{"compound": "hexagonal NbWC2", "space_group": "P-6m2, no. 187", "method": "DFT-PBE", "cell volume per atom [A^3/atom]": 11.0}
{"compound": "Sr3RhPt2", "space_group": "P63/mcm", "method": "r2SCAN+rVV10", "remark": "the magnetic order is undecided", "magnetic moment per atom [μ_B/atom]": 0.06}
{"compound": "PtS2", "space_group": "P-3m1", "system": "sheet, 1 layer", "method": "DFT-PBEsol", "remark": "doubtful: it includes the strain energy of another functional's geometry", "cleavage energy [J/m²]": 0.10}
{"compound": "trigonal LiCdZn", "space_group": "P3m1, no. 156", "method": "DFT-r2SCAN", "formation energy per atom [eV/atom]": -0.14}
{"compound": "triclinic TlAsSe2", "space_group": "P1, no. 1", "system": "point defect V_{Tl}", "method": "the study of a defect (r2SCAN, against HSE06's band edges, with one trapped carrier's self-interaction removed)", "ΔHf of the defect at EF = E_VBM + Eg/2 in its most favorable growth limit [eV]": 0.29}
{"compound": "trigonal RuNbN2", "space_group": "P-3m1, no. 164", "method": "DFT-r2SCAN", "lowest optical-branch frequency at the BZ center (negative for an imaginary mode) [1/cm]": -207.9}
{"compound": "rock-salt PbSe", "space_group": "Fm-3m, no. 225", "lab value": "Grüneisen parameter = 2 (powder, 298 K, thermodynamic)", "method": "DFT (LDA)", "remark": "doubtful", "overall Grueneisen parameter (T = 300 K)": 2.090}
{"compound": "hexagonal Os5ZnB4", "space_group": "P-6m2, no. 187", "method": "DFT-PBE", "magnetic moment per atom [μ_B/atom]": 0.00}
{"compound": "orthorhombic CuTa2Se5", "space_group": "Cmcm, no. 63", "method": "r2SCAN+rVV10", "cell volume per atom [A^3/atom]": 22.6}
{"compound": "SbAsS3", "space_group": "C2", "method": "r2SCAN+rVV10", "cell volume per atom [A^3/atom]": 25.2}
{"compound": "MgPd3", "space_group": "I4/mmm", "method": "DFT-PBEsol", "ρab (phonon-limited, 300 K) [μΩ·cm]": 12.07, "ρc (phonon-limited, 300 K) [μΩ·cm]": 14.30, "electron-phonon interaction constant lambda": 0.161, "mean free path le of conduction electrons at room temperature [nm]": 17.25}
{"compound": "purple plague (AuAl2)", "space_group": "Fm-3m", "lab value": "density = 7.71 g/cm³ (fcc, X-ray density from lattice constant)", "method": "DFT-r2SCAN", "calculated density [g/cm^3]": 7.68, "energy relative to competing phases [meV/atom]": -183, "cohesive energy of the solid [eV/atom]": 4.02, "N(EF) [per eV per atom]": 0.29}
{"compound": "Ba(OH)2·H2O", "space_group": "Cm", "lab value": "Ba(OH)2(H2O) (phase not stated): density = 3.743 g/cm³ (298 K)", "method": "DFT-r2SCAN", "calculated density [g/cm^3]": 3.39, "energy relative to competing phases [meV/atom]": 72, "cohesive energy of the solid [eV/atom]": 4.03}
{"compound": "orthorhombic NbSiAs", "space_group": "Cmcm, no. 63", "lab value": "NbSiAs (phase not stated): band gap = 0 eV (a metal, no gap)", "method": "DFT-PBE", "calculated band-gap energy [eV]": 0.00}
{"compound": "LiCrCl2F", "space_group": "Pmmm", "method": "r2SCAN+U", "magnetic moment per atom [μ_B/atom]": 0.00}
{"compound": "cubic RuTe2", "lab value": "density = 9.066 g/cm³ (pyrite)", "method": "DFT-PBE", "calculated density [g/cm^3]": 8.76, "energy relative to competing phases [meV/atom]": 7, "cohesive energy of the solid [eV/atom]": 4.17}
{"compound": "Pd3Mo2Cl12", "space_group": "P2/m", "method": "r2SCAN+U+rVV10", "cell volume per atom [A^3/atom]": 22.0}
{"compound": "monoclinic ordered WS1.5Se0.5", "space_group": "Cm, no. 8", "system": "-0.5% [010] uniaxial strain", "method": "PBE+D3(BJ)", "ΔE vs. the undeformed cell [meV/atom]": 0.364, "σ_uniaxial (tensile > 0) [GPa]": -1.151}
{"compound": "pyrochlore Lu2Sn2O7", "method": "DFT-HSE06", "magnetic moment per atom [μ_B/atom]": 0.00}
{"compound": "rhombohedral RbPF6", "space_group": "R-3m, no. 166", "method": "DFT-PBE", "formation energy per atom [eV/atom]": -2.78}
{"compound": "triclinic Cs2NiAuO4", "space_group": "P-1, no. 2", "system": "transition: Curie", "method": "r2SCAN+U fit to orders", "Curie–Weiss temperature ΘCW from exchange parameters fitted to magnetic orderings [K]": 13}
{"compound": "tetragonal Zr2Ni", "space_group": "I4/mcm, no. 140", "system": "+2.4% [100] uniaxial strain", "lab value": "unstrained Zr2Ni (I4/mcm): band gap = 0 eV (a metal, no gap)", "method": "WC", "calculated band-gap energy [eV]": 0.00}
{"compound": "orthorhombic Sr6Fe2O9", "space_group": "Cmmm, no. 65", "method": "r2SCAN+U", "formation energy per atom [eV/atom]": -2.70}
{"compound": "TlBa2InS4", "space_group": "Ama2", "method": "DFT-HSE06", "calculated direct band gap [eV]": 2.93}